| Formula | Symmetry | Theory | Remark | Result | lab value |
|---|---|---|---|---|---|
| monoclinic Cr2Cu5Ga3 | #11 | r²SCAN | - | largest atomic moment 2.79 μB; magnetisation 0.03 T; size of the spin polarisation at Fermi level 1 %; lead of parallel spins over the best other order -278 meV per magnetic atom | - |
| rhombohedral GdGe26Si26Sb | #160 | r²SCAN | - | largest atomic moment 7.00 μB; magnetisation 0.00 T; lead of parallel spins over the best other order -2 meV per magnetic atom | - |
| orthorhombic MoO2 | #62 | r²SCAN+U | - | largest atomic moment 1.24 μB; magnetisation 0.65 T; size of the spin polarisation at Fermi level 100 %; lead of parallel spins over the best other order 22 meV per magnetic atom | - |
| monoclinic CdMnAlF7 | #11 | r²SCAN+U | - | largest atomic moment 4.20 μB; magnetisation 0.00 T; lead of parallel spins over the best other order -2 meV per magnetic atom | - |
| Sr2NbMoO6 | P21/c | r²SCAN | - | largest atomic moment 1.40 μB; magnetisation 0.00 T | - |
| monoclinic Na3Mn2P3 | #14 | r²SCAN | - | largest atomic moment 3.74 μB; magnetisation 0.00 T; lead of parallel spins over the best other order -550 meV per magnetic atom | - |
| Ti2Ni3Ir3 | Pmmm | r²SCAN | - | largest atomic moment 0.34 μB; magnetisation 0.10 T; size of the spin polarisation at Fermi level 16 %; lead of parallel spins over the best other order 4 meV per magnetic atom | - |
| monoclinic Mg3FeGeO6 | #5 | HSE | - | largest atomic moment 3.39 μB; magnetisation 0.00 T | - |
| monoclinic AlRuO3 | #15 | r²SCAN | - | largest atomic moment 0.86 μB; magnetisation 0.00 T; size of the spin polarisation at Fermi level 0.00 % | - |
| trigonal Sr4TaP | #164 | r²SCAN | the magnetic order is undecided | largest atomic moment 0.13 μB; magnetisation 0.00 T; size of the spin polarisation at Fermi level 5 % | - |
| tetragonal SrCaF | #129 | r²SCAN | - | largest atomic moment 0.06 μB; magnetisation 0.00 T; size of the spin polarisation at Fermi level 0.00 % | - |
| rhombohedral BiCuNi2O6 | #146 | r²SCAN+U+rVV10 | - | largest atomic moment 1.70 μB; lead of parallel spins over the best other order -84 meV per magnetic atom | - |
| tetragonal Sr2CoScAsO3 | #129 | r²SCAN | the magnetic order is undecided | largest atomic moment 0.65 μB; magnetisation 0.05 T; size of the spin polarisation at Fermi level 35 %; lead of parallel spins over the best other order 0.0 meV per magnetic atom | - |
| tetragonal Co2UN2 | #99 | r²SCAN | the magnetic order is undecided | largest atomic moment 2.05 μB; magnetisation 0.60 T; size of the spin polarisation at Fermi level 72 % | - |
| trigonal Mg2MnWN4 | #156 | r²SCAN | - | largest atomic moment 2.54 μB; magnetisation 0.00 T; size of the spin polarisation at Fermi level 0.00 %; lead of parallel spins over the best other order -33 meV per magnetic atom | - |
| tetragonal NiPd4Hg3 | #123 | r²SCAN | the magnetic order is undecided | largest atomic moment 0.97 μB; lead of parallel spins over the best other order -0.8 meV per magnetic atom | - |
| triclinic Sc6Zr2Ta2C9 | #2 | r²SCAN | - | largest atomic moment 0.03 μB; magnetisation 0.04 T; size of the spin polarisation at Fermi level 15 % | - |
| LiOsF6 | R-3 | r²SCAN | - | largest atomic moment 1.41 μB; magnetisation 0.00 T; lead of parallel spins over the best other order -2 meV per magnetic atom | - |
| cubic GaTa4Te4Se4 | #216 | r²SCAN | the magnetic order is undecided | largest atomic moment 0.14 μB; magnetisation 0.03 T; size of the spin polarisation at Fermi level 82 % | - |
| bixbyite-type Fe2O3 | - | r²SCAN+U | - | largest atomic moment 3.97 μB; magnetisation 0.00 T; lead of parallel spins over the best other order -126 meV per magnetic atom | ordered moment = 4.02 μB (for Fe, 10 K, neutron powder diffraction); Fe2O3 (γ): saturation magnetisation = 0.503 T |
| orthorhombic TiMn2B4 | #71 | r²SCAN | - | largest atomic moment 2.35 μB; magnetisation 0.90 T; size of the spin polarisation at Fermi level 2 %; lead of parallel spins over the best other order 24 meV per magnetic atom | - |
| half-Heusler MnCoSb | - | r²SCAN | - | largest atomic moment 3.69 μB; magnetisation 0.73 T; size of the spin polarisation at Fermi level 68 %; lead of parallel spins over the best other order 9 meV per magnetic atom | saturation moment per atom = 1.33 μB (C1b) |
| tetragonal Ba2CoSi2O7 | #113 | r²SCANh | - | largest atomic moment 2.52 μB; magnetisation 0.00 T; lead of parallel spins over the best other order -3 meV per magnetic atom | - |
| orthorhombic Mn3PdSi | #19 | r²SCAN | - | largest atomic moment 3.83 μB; magnetisation 0.00 T; size of the spin polarisation at Fermi level 0.00 %; lead of parallel spins over the best other order -17 meV per magnetic atom | - |